Computed values

When dhcp Pr in P63/mmc is calculated with r2SCAN, the bulk elastic modulus is 32 GPa. In the lab, it shows a bulk modulus of 28.8 GPa (hexagonal).

We ran HSE06 on C19H18FNO in P21 and found that its computed minimum vertical gap between the valence and conduction bands is 4.36 eV and its computed E_g^SOC is 4.36 eV.

When Mg4GeSi in R-3m (at 300 K) is calculated with r2SCAN, the κ_lat is 6.9 W/m-K, the lattice thermal conductivity κ_pure of isotopically pure material is 7.2 W/m-K, the phonon thermal conductivity κ_ph in grains of size 100 nm is 4.8 W/m-K, the lattice heat diffusivity is 3.9 mm²/s, the C_V is 1.77 MJ/(m³ K) and the anharmonic phonon linewidth as a percentage of phonon frequency (weighted by heat capacity) is 1.3.

We ran r2SCAN on AlVTi2 in Fm-3m (no spin) and found that its bulk elastic modulus is 137 GPa.

When Zn4Pt2Ni in R-3m is calculated with r2SCAN, the cell volume per atom is 15 A^3/atom.

When Ca2SiO4 in I4/mmm (at 16 GPa) is calculated with WC, the bulk elastic modulus is 239 GPa. As measured, Ca2SiO4 (P21/c) at ambient pressure has a bulk modulus of 103 GPa (powder).

We ran r2SCAN on CuCe2O4 in I4/mmm and found that its near-Fermi-level density of states (DOS, window half-width ≈ 0.2 eV) is 0.505 states/eV per atom, its spin polarization near E_F is 86.16 % and its largest on-site spin moment is 0.688 Bohr magnetons.

We ran r2SCAN on SmPt2Si2 in P4/nmm and found that its unscreened intraband plasma energy is 4.98 eV, its lowest principal unscreened plasma frequency is 3.58 eV, its lowest plasmon excitation energy is 18.36 eV, its plasmonic FOM (−Re ε/Im ε) at 633 nm is 0.20, its α_s (opaque sample) is 44 % and its daylight transmittance of a 10 nm film is 40 %.

When Nb2AuTe4 in P3m1 is calculated with r²SCAN+rVV10, the L* (CIELAB colour) is 72, the CIE a* is -2, the b* coordinate in CIELAB colour space is 6 and the CIE 1976 a,b chroma is 6.

When Mn6Mg4TlO15 in R32 is calculated with r²SCAN+U, the per-atom electron population of the occupied Tl(6s) states is 1.9, the Tl 6s-band center vs. VBM (occupied states) is -3.73 eV, the per-atom electron population of the occupied Tl(6p) states is 0.5, the Tl 6p-band center vs. VBM (occupied states) is -3.67 eV, the per-atom electron population of the occupied Mn(3d) states is 4.9 and the Mn 3d-band center vs. VBM (occupied states) is -4.13 eV.

When GaIn4Mg in C2/m is calculated with r2SCAN, the average Bader volume of Mg is 8.4 Å3, the average Bader volume of In is 27.5 Å3 and the average Bader volume of Ga is 24.1 Å3.

We ran r2SCAN on NdSb5O12 in R-3m (remark: 4f levels left out) and found that its E_hull is 0.0 meV per atom, its ρ is 6.27 g/cm3 and its formation energy with SOC is -1.847 eV/atom.

When ZnBr3 in C2 (on the lattice of CdBr3) is calculated with PBEsol (remark: doubtful), the electron effective mass m* is 1.91 m₀.

We ran r2SCAN on Ga2Ru2SrB in P4/mmm (remark: metallic, and in good metals electrons carry most of the heat) and found that its bulk/shear modulus ratio is 1.38, its longitudinal elastic wave velocity (v_l) is 5.65 km/s, its v_t is 3.43 km/s, its mean sound velocity v_m is 3.79 km/s, its θ_Debye is 441 K and its amorphous limit of the lattice thermal conductivity is 1.1 W/m-K.

When N on O's site in sillimanite (Al2SiO5) in Pnma (site 8d at 0.22 0.01 0.87, in the growth that favours it most) is calculated with r²SCAN with HSE06 band edges (remark: further charges may be stable), the formation energy E_f of the defect with charge 0 for a Fermi level at the top of the valence band is 2.27 eV and the formation energy E_f of the defect with charge -1 for a Fermi level at the top of the valence band is 5.35 eV.

When CuBa2O2I in P21/m is calculated with r²SCAN+rVV10, the bulk/shear modulus ratio is 2.67, the longitudinal elastic wave velocity (v_l) is 3.17 km/s, the v_t is 1.58 km/s, the mean sound velocity v_m is 1.78 km/s, the θ_Debye is 175 K and the amorphous limit of the lattice thermal conductivity is 0.38 W/m-K.

When Al7Y12P in I4/mcm is calculated with r2SCAN, the nearest-neighbour Al–Al distance is 2.75 Å, the nearest-neighbour bond length d(Y–P) is 2.97 Å and the nearest-neighbour bond length d(Y–Al) is 3.00 Å.

When ZnRu4Ti3 in R-3m is calculated with r2SCAN, the resistivity–mean free path product along the worst axis is 13.1 ×10⁻¹⁶ Ω m².

When Ga2Ni6Ho3 in Im-3m is calculated with r2SCAN, the electric field gradient (EFG) V_zz at nickel nuclei is -3.06 ×10²¹ V/m², the EFG asymmetry (Ni) is 0.02, the Ni quadrupolar coupling constant C_Q (absolute value) is 12.0 MHz, the highest zero-field quadrupole resonance frequency of the Ni nuclei is 5.99 MHz, the electric field gradient (EFG) V_zz at gallium nuclei is 5.03 ×10²¹ V/m² and the EFG asymmetry (Ga) is 0.00.

We ran r²SCAN+U on MnCsPO3F3 in C2221 and found that its antiferromagnetic ordering temperature is 14 K, its T_MF is 30 K, its Weiss temperature θ_W is 22 K, its magnon energy bandwidth is 7.2 meV, its fastest spin-wave speed is 0.55 km/s and its lowest spin-wave speed c_min is 0.36 km/s.

When AgCoTe4 in C2/m is calculated with r²SCAN+rVV10, the per-atom electron population of the occupied Ag(4d) states is 9.8, the centre of gravity of the occupied Ag 4d states with respect to the Fermi energy is -4.99 eV, the per-atom electron population of the occupied Co(3d) states is 8.0, the centre of gravity of the occupied Co 3d states with respect to the Fermi energy is -1.83 eV, the per-atom electron population of the occupied Te(5s) states is 1.9 and the centre of gravity of the occupied Te 5s states with respect to the Fermi energy is -11.68 eV.

We ran r²SCAN+rVV10 on amorphous SrTiO3 (remark: a learned potential made the glass) and found that its Cahill-Watson-Pohl minimum thermal conductivity at T = 300 K is 0.85 W/m-K, its Cahill-Pohl lower limit to the thermal conductivity at high T is 0.95 W/m-K, its longitudinal speed of sound is 5.01 km/s and its S-wave velocity is 2.59 km/s.

We ran PBEsol on BiBaSbO6 in P312 and found that its low-frequency dielectric constant is 11.

When LuYO2(O2) in Cm (at 600 K) is calculated with r2SCAN, the κ_L along a in a single 100 nm grain is 6.2 W/m-K, the b-axis κ_ph within one 100 nm crystallite is 5.6 W/m-K and the lattice thermal conductivity along the c axis within a single 100 nm grain is 3.8 W/m-K.